{"formula": "monoclinic SbIn3Se6", "sg": "P2_1/m", "case": "cell parameters taken from SbIn3S6", "xc": "GGA-PBEsol", "hole mass (harmonic mean over directions) [m_e]": 1.025}
{"formula": "CsCl-type TlBr", "sg": "Pm-3m", "experiment": "a = 3.97 Å (CsCl type, 298 K)", "xc": "BLYP", "lattice constant a [Å]": 4.189}
{"formula": "rhombohedral TiBi2SrO6", "sg": "R3", "xc": "r²SCAN shifted to the HSE06 gap", "refractive index at long wavelengths": 2.31, "electronic permittivity": 5.34, "refractive index at 589 nm": 2.42, "birefringence at long wavelengths": 0.121, "birefringence at 589 nm": 0.150, "Abbe number": 17}
{"formula": "triclinic TiFeO3", "sg": "P-1", "case": "transition: Néel", "experiment": "TiFeO3 (ilmenite, R-3): Curie-Weiss temperature = 17 K", "xc": "HSE06 fit to orders", "mean-field Néel temperature by the fit to orders in HSE06 [K]": 82, "Curie-Weiss temperature by the fit to orders in HSE06 [K]": 49, "magnon bandwidth by the fit to orders in HSE06 [meV]": 19, "magnon speed by the fit to orders in HSE06 [km/s]": 1.6}
{"formula": "monoclinic La4Te3S4", "sg": "C2/m", "xc": "r²SCAN+rVV10", "electron mass (along [10−1]) [m_e]": 0.21, "electron mass (along [101]) [m_e]": 3.1, "electron mass (along b) [m_e]": 4.5}
{"formula": "ZrF4", "sg": "P21/c", "case": "Cl on F's site, site 4e at 0.14 0.66 0.52, in the growth that favours it most", "xc": "r²SCAN with HSE06 band edges", "remark": "further charges may be stable", "formation energy with Fermi level at valence band top (charge +4) [eV]": -5.48, "formation energy with Fermi level at valence band top (charge +3) [eV]": -4.55, "formation energy with Fermi level at valence band top (charge +2) [eV]": -3.73, "formation energy with Fermi level at valence band top (charge +1) [eV]": -1.58, "formation energy with Fermi level at valence band top (charge 0) [eV]": 0.76}
{"formula": "Mg3NiSb", "sg": "P4/nmm", "xc": "r²SCAN+rVV10", "energy of formation [eV/atom]": -0.18}
{"formula": "BaSi2P2", "sg": "P42mc", "case": "S on P's site, in the growth that favours it most", "xc": "r²SCAN with HSE06 band edges", "remark": "further charges may be stable", "formation energy with Fermi level in mid gap [eV]": 1.13}
{"formula": "tetragonal Ir4LaB4", "sg": "P4_2/n", "xc": "r²SCAN", "nearest neighbours (B–B) [Å]": 1.88, "nearest neighbours (Ir–B) [Å]": 2.10, "nearest neighbours (La–B) [Å]": 2.93}
{"formula": "monoclinic Ti2Y2O7", "sg": "C2/m", "case": "electron transport", "xc": "HSE06 with spin–orbit coupling", "remark": "The electrons are so heavy that they may hop rather than move in bands, which the calculation assumes", "Seebeck coefficient at 300 K (doping 1e+18 per cm³) [μV/K]": -810, "Seebeck coefficient at 300 K (doping 1e+19 per cm³) [μV/K]": -611, "Seebeck coefficient at 300 K (doping 1e+20 per cm³) [μV/K]": -413, "Seebeck coefficient at 300 K (doping 1e+21 per cm³) [μV/K]": -216}
{"formula": "monoclinic NpNa2O2Cl4", "sg": "C2/m", "xc": "r²SCAN shifted to the HSE06 gap", "refractive index at long wavelengths": 1.70, "electronic permittivity": 2.89, "refractive index at 589 nm": 1.73, "birefringence at long wavelengths": 0.040, "birefringence at 589 nm": 0.051, "Abbe number": 32}
{"formula": "Sc2InN", "sg": "Cmcm", "case": "(001) surface, 4.5 Å film", "xc": "GGA-PBEsol", "work function [eV]": 3.32}
{"formula": "a-HfAlOxNy (Hf:Al = 57:43, O:N = 77:23)", "xc": "r²SCAN+rVV10", "remark": "a learned potential made the glass", "density [g/cm³]": 7.313, "Young's modulus [GPa]": 157.078, "mean coordination of the cations": 5.342, "mean bond length [Å]": 2.016, "formation energy [eV/atom]": -3.010}
{"formula": "monoclinic Zn2MgO3", "sg": "Cc", "xc": "r²SCAN", "mean static permittivity": 7.4, "mean polar phonon [meV]": 75, "mean phonon [meV]": 44}
{"formula": "tetragonal AgPt3", "sg": "P4/mmm", "xc": "r²SCAN", "computed band gap with spin-orbit coupling [eV]": 0.00}
{"formula": "F-43m CdSe(100) on I4/mmm PbF4(001)", "xc": "r²SCAN+rVV10", "work of separation [J/m²]": 1.68, "shortest distance across [Å]": 2.25, "interface dipole [eV]": -1.93}
{"formula": "monoclinic Sn4Mg7Ba3", "sg": "C2/m", "xc": "r²SCAN", "states at Fermi level with spin-orbit coupling [per eV per atom]": 0.33}
{"formula": "In6PSb5", "sg": "Pmm2", "xc": "PET-OMAD-S (machine-learned potential)", "remark": "without LO-TO splitting", "top optical phonon [cm-1]": 294}
{"formula": "monoclinic AgYSrS3", "sg": "P2_1/m", "xc": "HSE", "electronic permittivity": 5.34, "refractive index": 2.31, "birefringence": 0.135, "reflectance below the gap": 0.157, "electronic polarisability [Å³ per formula unit]": 20.1}
{"formula": "YPd4Ag", "sg": "F-43m", "xc": "r²SCAN", "absorption of a small sphere in water (400 to 700 nm) [μm²/μm³]": 18, "absorption of a small sphere in water (700 to 1350 nm) [μm²/μm³]": 5.0}
{"formula": "monoclinic Np2KCs3Se6", "sg": "C2/m", "xc": "r²SCAN+rVV10", "energy above hull [meV/atom]": 3, "cohesive energy [eV/atom]": 4.04, "density [g/cm³]": 5.55, "formation energy with spin-orbit coupling [eV/atom]": -1.595}
{"formula": "tetragonal MoCa6O8", "sg": "I4/mmm", "xc": "HSE", "electronic permittivity": 3.42, "refractive index": 1.85, "birefringence": 0.016, "reflectance below the gap": 0.089, "electronic polarisability [Å³ per formula unit]": 22.7}
{"formula": "orthorhombic In4Pt4Ba3(001) slab", "sg": "Immm", "case": "terminated by a half-occupied layer of BaPt2 over Ba", "xc": "r²SCAN", "work function [eV]": 2.93}
{"formula": "Ti2SnO6", "sg": "P-31m", "case": "Al on Sn's site, in the growth that favours it most", "xc": "r²SCAN with HSE06 band edges", "formation energy with Fermi level at valence band top (charge -1) [eV]": 3.19}
{"formula": "orthorhombic PtCuO2", "sg": "Pmna", "xc": "r²SCAN", "highest phonon frequency [cm-1]": 660, "mean phonon frequency [cm-1]": 348, "Debye temperature of the mean phonon frequency [K]": 668, "widest phonon gap [cm-1]": 21, "zero point energy [meV/atom]": 64.8, "isochoric specific heat at 298 K [J/(g K)]": 0.263}
{"formula": "triclinic C18H30O2", "sg": "P-1", "xc": "r²SCAN+rVV10", "gap slope with pressure [meV/GPa]": -71.6, "computed gap slope with log volume [eV]": 0.83, "computed least direct gap slope with log volume [eV]": 0.88, "hydrostatic bulk modulus [GPa]": 11.6}
{"formula": "tetragonal InY4Se3", "sg": "I4/mmm", "case": "neutral In vacancy, 32-atom cell, μ_i = μ_i(pure element)", "xc": "LDA", "remark": "doubtful: it includes the strain energy of another functional's geometry", "defect formation energy [eV]": 2.36}
{"formula": "tetragonal Rh8Co3Ge4", "sg": "P4/mmm", "xc": "r²SCAN", "shear modulus [GPa]": 92, "Young's modulus [GPa]": 241}
{"formula": "tetragonal BeCd3Te4", "sg": "I-42m", "xc": "GLLB-SC", "computed band gap in GLLB-SC [eV]": 2.09}
{"formula": "rhombohedral SnTe", "sg": "R3m", "experiment": "SnTe (Fm-3m): band gap = 0.2 eV", "xc": "r²SCAN+rVV10", "computed least direct gap with spin-orbit coupling [eV]": 0.08}
{"formula": "HgBe2SSe2", "sg": "P3m1", "xc": "MS-B86bl", "computed smallest direct gap [eV]": 0.803}
{"formula": "monoclinic AlGaIn2Sb4", "sg": "Pm", "xc": "r²SCAN", "remark": "without LO-TO splitting", "top optical phonon [cm-1]": 308}